DFT results

[r2SCAN+U] monoclinic BiCrAsO₆ (space group C2, No. 5): shortest As–O distance = 1.82 Å, shortest Cr–O distance = 1.83 Å, shortest Bi–O distance = 2.31 Å
[HSE] hexagonal CsAlF₄ (space group P-62m, No. 189), Sn replacing Al (Sn_Al), 1/6 substitution: calculated largest E_g near the Fermi energy = 4.367 eV, calculated gap between the highest occupied and lowest unoccupied levels = 1.823 eV, total spin magnetic moment of the cell = 1 μB, largest local spin magnetic moment μ_spin = 0.239 μB
[r2SCAN with HSE06 band edges] orthorhombic PtF₄ (space group Fdd2, No. 43), O replacing F (O_F), 16b (0.12, 0.09, 0.26): charge-state transition level (+/0) referenced to the VBM = 0.50 eV, charge-state transition level (+/0) under the CBM = 2.93 eV, charge-state transition level (0/−) referenced to the VBM = 2.71 eV, charge-state transition level (0/−) under the CBM = 0.72 eV
[r²SCAN] hexagonal Sc₃ZnAl₃Ge₂ (space group P-62m, No. 189): electric field gradient V_zz at Ge = -6.10 ×10²¹ V/m², η_Q(Ge) = 0.00, Ge quadrupolar coupling constant C_Q (absolute value) = 28.9 MHz, highest nuclear quadrupole resonance frequency of germanium = 4.82 MHz
[r2SCAN with HSE06 band edges] pyrite-type PtP₂ (space group Pa-3, No. 205), Si replacing P (Si_P), at the defect's most favorable μ limit: formation energy with the Fermi level at midgap = -0.01 eV
[r2SCAN+rVV10] triclinic C₃₄H₂₂N₂S₆ (space group P-1, No. 2): formation energy = 0.01 eV atom⁻¹
[r2SCAN+rVV10] monoclinic MoSiO₅ (space group P2₁/c, No. 14): density = 3.70 g/cm³, energy above the lowest-energy combination of other phases = 24 meV per atom, energy of cohesion = 6.06 eV atom⁻¹
[r²SCAN] α-Zr (space group P63/mmc), (21-30) surface: workfunction = 3.30 eV [experiment: Zr (P63/mmc): work function 4.05 eV (thermionic)]
[optB88-vdW] LiICl2 (space group P63/mmc): calculated smallest valence-to-conduction band gap at the same k-point = 0.402 eV
[r²SCAN] tetragonal TiWMn₂ (space group P4/mmm, No. 123): real part of the dielectric function at 633 nm = 20, imaginary dielectric function ε_2(633 nm) = 45
[r2SCAN+D3] cuprostibite (Cu₂Sb): formation energy = 0.03 eV atom⁻¹ [experiment: formation enthalpy -12 kJ/mol (thermochemical compilation)]
[r²SCAN] rhombohedral RhPd₂Au (space group R-3m, No. 166): plasma frequency ω_p = 6.20 eV, root-mean-square Fermi velocity = 5.02 ×10⁵ m/s, ρ_0 × λ = 7.94 ×10⁻¹⁶ Ω m², minimum plasma frequency = 5.45 eV, largest principal plasma frequency = 6.55 eV, figure of merit ρλ along the optimal transport axis = 6.90 ×10⁻¹⁶ Ω m²
[MACE-MPA-0 (machine-learned potential)] delafossite CuInO₂: mean atomic volume = 14.4 Å³ per atom [experiment: volume 13.60 Å³/atom (diffraction)]
[r²SCAN] hexagonal CaPt₆CuB₂ (space group P6/mmm, No. 191): σ_abs/V for a small spherical nanoparticle in water at λ = 400–700 nm = 18 μm²/μm³, σ_abs/V for a small spherical nanoparticle in water at λ = 700–1350 nm = 3.9 μm²/μm³
[r²SCAN] MgIr2Zn6 (space group R-3m): σ_abs/V for a small spherical nanoparticle in water at λ = 400–700 nm = 14 μm²/μm³, σ_abs/V for a small spherical nanoparticle in water at λ = 700–1350 nm = 6.3 μm²/μm³
[r²SCAN] orthorhombic BaCuTe₂O₇ (space group Ama2, No. 40): root-mean-square displacement of Ba along one axis at 0 K = 0.037 Å, root-mean-square displacement of Cu along one axis at 0 K = 0.040 Å, root-mean-square displacement of Te along one axis at 0 K = 0.031 Å, root-mean-square displacement of O along one axis at 0 K = 0.057 Å
[r²SCAN] monoclinic Ag₂RhF₈ (space group C2/m, No. 12) (remark: has imaginary modes; may be too low, without LO-TO splitting): maximum phonon wavenumber = 603 cm^-1
[PET-MAD-S 1.6 (machine-learned potential)] tetragonal Sc₃GaAlN₅ (space group I4mm, No. 107): frequency of the lowest Γ-point optical mode (negative values denote imaginary frequencies) = 75.15 cm^-1
[r²SCAN] orthorhombic LiSbO₃ (space group Pnna, No. 52): mean atomic volume = 10.8 Å³ per atom [experiment: volume 10.78 Å³/atom (diffraction)]
[SCAN] trigonal RbLiSnBr₆ (space group P312, No. 149) (remark: doubtful: it includes the strain energy of another functional's geometry): formation energy = -1.36 eV atom⁻¹
[r2SCAN+D3(BJ)] tetragonal K₂HgSnSe₄ (space group I-42m, No. 121), In replacing Hg (In_Hg), 1/4 substitution: substitution energy E_sub = -0.25 eV
[r2SCAN+rVV10] tetragonal CaSbSe₂F (space group P4/nmm, No. 129): Sb quadrupolar coupling constant C_Q (absolute value) = 180 MHz, highest nuclear quadrupole resonance frequency of antimony = 53.9 MHz, electric field gradient V_zz at F = -0.24 ×10²¹ V/m², η_Q(F) = 0.00
[rVV10] trigonal ordered Hf₀.₈Zr₀.₂S₂ (space group P-3m1, No. 164), Ta replacing Hf (Ta_Hf) (site 2 of 2), 1/12 substitution (remark: doubtful: the moment doesn't fit the electron count, so bands are partly filled on this k-mesh): total spin magnetic moment of the cell = 0.604 μB, largest local spin magnetic moment μ_spin = 0.207 μB
[r2SCAN with HSE06 band edges] tetragonal TbPO₄ (space group I4₁/amd, No. 141), F replacing O (F_O) (remark: 4f levels left out): charge-state transition level (+/−) referenced to the VBM = 4.74 eV, charge-state transition level (+/−) under the CBM = 3.14 eV